Calculated properties

1. hexagonal LiIO3: HSE06 theoretical least direct gap 5.22 eV, theoretical band gap with spin-orbit coupling 5.04 eV; vs experiment: band gap 4.43 eV (experimental indirect gap at room temperature)
2. monoclinic Na3Mn2SbO6 in C2/m: HSE06 theoretical least direct gap 2.69 eV
3. trigonal Ba3Bi2ZrO9 in P3c1: HSE06 theoretical least direct gap 1.48 eV, theoretical band gap with spin-orbit coupling 1.29 eV
4. AlCrTe2 in I-42d: r2SCAN+rVV10 theoretical least direct gap 1.37 eV
5. Na2SnAs2 in Cmc21: HSE06 theoretical least direct gap 0.44 eV
6. monoclinic CrNbVO6 in C2: HSE06 theoretical least direct gap 2.43 eV
7. K2TiF6 in Fm-3m: HSE06 theoretical least direct gap 7.29 eV
8. orthorhombic K2NaAuO2 in Ibam: HSE06 theoretical least direct gap 3.24 eV
9. KLaSn in P4/nmm: r2SCAN theoretical least direct gap 0.09 eV
10. WOCl4 in I4: rev-vdW-DF2 theoretical least direct gap 1.94 eV
11. defect chalcopyrite ZnIn2Se4: HSEsol theoretical least direct gap 1.89 eV, density 5.46 g/cm³, energy above competing phases -21 meV/atom; vs experiment: smallest direct gap 1.82 eV (thiogallate, 300 K, optical), density 5.44 g/cm³ (defect chalcopyrite)
12. rhombohedral CsSnF3 in R3m: HSE06+D3 theoretical least direct gap 4.21 eV, density 4.58 g/cm³, energy above competing phases 66 meV/atom
13. K3LuBr6 in C2/c: HSE06 theoretical least direct gap 5.50 eV
14. hexagonal Sr2Mg2AgP3 in P63/mmc: HSE06 theoretical least direct gap 1.57 eV
15. Rb2CuTaS4 in Fddd: r2SCAN theoretical least direct gap 2.55 eV
16. CuPtAsS2 in Cmc21: HSE06 theoretical least direct gap 1.09 eV
17. LuSb2O4Cl in R-3m: HSE06 theoretical least direct gap 3.33 eV
18. Ca3AsCl3 in I4132: HSE06 theoretical least direct gap 2.81 eV
19. RhOCl in Pmmn: HSE06 theoretical least direct gap 1.83 eV
20. BaAuTeF in Cmce: HSE06 theoretical least direct gap 1.75 eV
21. rhombohedral MgAl2GeO6 in R3: HSE06 theoretical least direct gap 6.44 eV
22. rhombohedral Rb2ScInO4 in R-3m: HSE06 theoretical least direct gap 4.19 eV
23. tetragonal ThGeO4 in I41/a: HSE06 theoretical least direct gap 6.08 eV
24. triclinic Rb3Mo7S14F3 in P-1: r2SCAN+rVV10 theoretical least direct gap 1.52 eV
25. CsBaTaO4 in Pnma: HSEsol theoretical least direct gap 3.55 eV, theoretical band gap with spin-orbit coupling 3.51 eV, density 7.33 g/cm³, energy above competing phases 67 meV/atom
26. Li3YN2 in P-3m1: r2SCAN theoretical least direct gap 2.41 eV
27. NiTc2O8 in P-3: HSE06 theoretical least direct gap 4.21 eV
28. Ba3Gd4O9 in R32: r2SCAN theoretical least direct gap 3.54 eV
29. trigonal Rh2UO6 in P-31m: HSE06 theoretical least direct gap 2.52 eV
30. tetragonal CsRbInGa2 in I4/mmm: HSE06 theoretical least direct gap 0.46 eV
31. orthorhombic AuPO3 in C2221: HSE06 theoretical least direct gap 3.44 eV
32. monoclinic FeSbO2F4 in Cc: r2SCAN+U theoretical least direct gap 2.98 eV